Q: What does r²SCAN give for the lanthanum aluminum rhodium oxide La2AlRhO6 in Fm-3m (remark: has imaginary modes; without LO-TO splitting)?
A: The top optical phonon is 825 cm⁻¹.

Q: What does r2SCAN shifted to the HSE06 gap with spin–orbit coupling give for the lead actinium sulfide PbAc2S4 in I-42d?
A: The onset of direct absorption at 1 per μm is 2.85 eV, the computed onset above band gap is 0.25 eV, the onset of direct absorption at 10 per μm is 3.08 eV, the direct absorption at 589 nm is 0.00 per μm and the efficiency of an ideal solar cell 0.5 μm thick by direct absorption is 6.1 %.

Task: estimate the r²SCAN result for ZrMn in Fd-3m.
Answer: mean Bader charge (Zr) 0.75 e and mean Bader charge (Mn) -0.75 e

Q: What does r2SCAN+rVV10 give for the rock salt-type NbN(001)–Cu(111) interface?
A: The work of separation is 2.08 J/m², the work of adhesion (at most twice the metal's surface energy) is 2.08 J/m², the contact angle is 83.0 degrees and the spacing is 2.40 Å.

Task: estimate the r2SCAN+rVV10 result for LaI2Br in Cmcm.
Answer: energy above hull 8 meV/atom, cohesive energy 4.10 eV/atom, density 5.30 g/cm³ and formation energy with spin-orbit coupling -1.928 eV/atom

Task: estimate the HSE result for cubic aluminium arsenide.
Answer: computed least direct gap 2.87 eV and computed band gap with spin-orbit coupling 2.00 eV
As measured, it has a smallest direct gap of 3.02 eV (zincblende, 300 K, earlier measurement quoted from literature) and a band gap of 2.2 eV (298 K).

Task: estimate the r²SCAN result for intermetallic FeCo4 in R-3m.
Answer: wavelength (dip in reflectance) 600 nm and reflectance (dip in reflectance) 49 %

Task: estimate the PBE0+SOC result for a neutral S vacancy defect (Vac_S) (3-fold site) in Bi2OS2 in Cmc2_1 (simulation box of 30 atoms).
Answer: computed widest gap near the Fermi level 1.506 eV and computed gap between filled and empty levels 1.506 eV
Experimentally, undoped Bi2OS2 (tetragonal layered, CeOBiS2 type, P4/nmm) has a band gap of 0.99 eV (powder, diffuse reflectance).

Q: What does r²SCAN give for the calcium zinc fluoride CaZn2F6 in C2/m?
A: The mean Bader charge (Ca) is 1.72 e, the mean Bader charge (Zn) is 1.52 e and the mean Bader charge (F) is -0.79 e.

Q: What does r²SCAN give for trisilver arsenide in I4/mmm?
A: The resistivity times mean free path along worst axis is 18.3 ×10⁻¹⁶ Ω m².

Task: estimate the r2SCAN+rVV10 result for C18H17N3O2 in P-1.
Answer: nearest neighbours (C–H) 1.08 Å, nearest neighbours (O–N) 1.23 Å, nearest neighbours (C–N) 1.28 Å and nearest neighbours (C–C) 1.38 Å

Q: What does DD-RSH-CAM give for N substituting for Ge (N_Ge) in Ge5Si11 in P1 (Wyck. 1a, frac. coords. 0.0 0.87 0.37)?
A: The transition level above valence band (+1/0) is 0.03 eV, the transition level below conduction band (+1/0) is 0.97 eV, the transition level above valence band (0/-1) is 0.68 eV and the transition level below conduction band (0/-1) is 0.33 eV.

Task: estimate the r²SCAN result for intermetallic NiPtCuIn in F-43m.
Answer: electrons per atom (filled shells, In 5s) 1.2, band centre from the Fermi level (filled shells, In 5s) -6.87 eV, electrons per atom (filled shells, In 5p) 2.5 and band centre from the Fermi level (filled shells, In 5p) -4.08 eV

Task: estimate the r2SCAN+rVV10 result for TlCdSF in R-3m.
Answer: mean electron mass 0.32 electron masses

Q: What does r²SCAN give for Zr3AgN in Pm-3m?
A: The volume is 17.8 Å³ per atom.

Q: What does GW (G0W0 from r2SCAN) give for SrSiTeO6 in P312?
A: The computed least direct gap is 6.79 eV, the quasiparticle weight at valence top is 0.79, the quasiparticle weight at conduction bottom is 0.84, the computed band gap with spin-orbit coupling is 6.59 eV and the computed least direct gap with spin-orbit coupling is 6.79 eV.